Computed values

KLiCdSe₂ [P3m1] by Boltzmann equation in r²SCAN+rVV10 → directionally averaged lattice thermal conductivity κ_L at 300 K from the r2SCAN phonon BTE 2.26 W/mK, lowest principal lattice thermal conductivity at 300 K from the phonon Boltzmann equation with r2SCAN force constants 1.51 W/mK, proportion of κ_L due to wave-like phonon tunnelling at 300 K (Boltzmann equation, r2SCAN) 3 %, mean phonon Γ/ω at 300 K (r2SCAN BTE) 2.9 %, κ_L,max/κ_L,min at 300 K (r2SCAN, BTE) 1.75, κ_L (r2SCAN+vdW, 300 K, grain size 50 nm) 1.4 W/mK
δ-TiH₂, without spin polarization by r²SCAN+rVV10 → E_f -0.56 eV atom⁻¹; vs experiment: TiH2 (cubic, Fm-3m): formation enthalpy = -0.497 eV/atom (298 K)
L12 TiIr3 [Pm-3m] by r2SCAN → resistivity ρ at 300 K 13.2 μΩ cm
CuS [Amm2] by PBEsol → lowest principal resistivity ρ_min at 300 K (phonon scattering only) 20.14 μΩ cm, electrical resistivity anisotropy ratio (max/min) 10.21, electron-phonon resistivity at 77 K in the Ziman approximation 6.21 μΩ cm, phonon-limited temperature coefficient of resistivity α (300 K) 0.36 % per K, Drude scattering time τ at 300 K 13.2 fs, PBEsol plasma energy 3.43 eV; vs experiment: CuS (P63/mmc): plasma energy = 4.5 eV (nanostructure, Drude fit)
CuCrTe₂ [P-3m1] by vdW-DF-cx → calculated energy gap 0.00 eV
C11b Ti₂Pd, ε_biax = +1.5% in the (001) plane by MACE-MPA-0 (machine-learned potential) → volume per atom 16.2 Å^3/atom; vs experiment: unstrained Ti2Pd (I4/mmm): volume = 16.00 Å³/atom (diffraction)
SrSc₂S₄ [Pnma], temperature: 300 by Boltzmann equation in r²SCAN → directionally averaged lattice thermal conductivity κ_L at 300 K from the r2SCAN phonon BTE 3.76 W/mK, minimum over directions of the r2SCAN lattice thermal conductivity (LTC) at 300 K 2.67 W/mK, r2SCAN anisotropy ratio (max/min) of the lattice thermal conductivity κ_L at 300 K 2.2, r2SCAN average phonon linewidth-to-frequency ratio at 300 K 1.4 %, proportion of κ_L due to wave-like phonon tunnelling at 300 K (Boltzmann equation, r2SCAN) 9 %
TiTaNb₂N₄ [P3m1], ε_biax = +3% in the (0001) plane by r²SCAN+D3(BJ) → calculated energy gap 0.00 eV
K3YF6 [Fm-3m] by r2SCAN → wavenumber of the softest optical phonon -112 cm-1
SrLaPt2Sb2 [P-6m2] by PBEsol → volume per atom 25.5 Å^3/atom
B1 CaS, under uniaxial strain of +2.4% in the [001] direction by PBEsol → calculated minimum vertical band gap 2.982 eV; vs experiment: unstrained CaS (NaCl structure, Fm-3m): smallest direct gap = 5.34 eV (2 K, at X)
SiAsH [P2₁3] by r²SCAN+rVV10 → calculated energy gap 2.41 eV
Al₂AsSb [P-4m2], ε_biax = -0.75% in the (001) plane by PBE+D3(BJ) → volume per atom 25.7 Å^3/atom
W2Ta [P-3m1] by PBE → frequency of the lowest Γ-point optical mode (negative values denote imaginary frequencies) 148.6 cm-1
Cd₂P₂Se₆ [P-31m] by r²SCAN, averaged at 300 K → direction-averaged hole mass 0.66 mₑ
LaCo2C2 [I4/mmm], neutral C vacancy, 25-atom cell by PBE → average DOS within approximately ±0.4 eV of the Fermi level 0.463 states/eV per atom
K2S2O5 [P21/m] by r²SCAN+rVV10 → ρ_calc 2.43 g/cc, ΔE vs. competing phases 113 meV atom⁻¹, cohesion energy 4.20 eV atom⁻¹; vs experiment: density = 2.34 g/cm³ (K0_1 type)
C14 Nb₂Ni₃Si by PBE → net magnetic moment μ 0.17 Bohr magnetons per atom
La₂O₂Se [P-3m1] by HSE06 → calculated energy gap 3.38 eV
ThS₂ [P6₃mc] by HSE06 → calculated direct band gap 3.67 eV
PbS [R3] by HSE06 → calculated energy gap 1.34 eV; vs experiment: PbS (phase not stated): band gap = 0.41 eV (bulk value)
Y₂Cu₆Be₉Al₂ [R-3m] by PBE → E_f -0.19 eV atom⁻¹
Cu3VO4 [Pmn21] by HSE06 with spin-orbit coupling → calculated energy gap 1.97 eV; vs experiment: Cu3VO4 (I-42m): optical gap = 1.17 eV (roughly, at an unstated temperature, by diffuse reflectance, on a powder)
CdInAlO4 [R3m] by PBE+D3(BJ) → calculated minimum vertical band gap 1.071 eV
stibioclaudetite (SbAsO₃) [P2₁/c] by r²SCAN+rVV10 → ρ_calc 5.12 g/cc, cohesion energy 4.27 eV atom⁻¹
TbRhSn₂ [Cmcm] by PBE (remark: 4f moments left out) → net magnetic moment μ 0.00 Bohr magnetons per atom
BiZnO₂I [P4mm] by r²SCAN+rVV10 → ρ_calc 7.08 g/cc, ΔE vs. competing phases 72 meV atom⁻¹, cohesion energy 3.53 eV atom⁻¹
Sr₃CoPdO₅ [C2/c] by r²SCAN+U → calculated direct band gap 1.78 eV
Tl₂Hg₂PdCl₈ [C2/m] by r²SCAN+rVV10 → net magnetic moment μ 0.00 Bohr magnetons per atom
Sr₄Cl₇F [P-43m] by r2SCAN → calculated energy gap 5.67 eV
HfZr₃O₈ [Amm2], ε_biax = -2% in the (001) plane by PBE → calculated minimum vertical band gap 4.371 eV
CuMg₂₆O₂₇ [I4/mmm] by r2SCAN → ρ_calc 3.75 g/cc, ΔE vs. competing phases 11 meV atom⁻¹, cohesion energy 5.21 eV atom⁻¹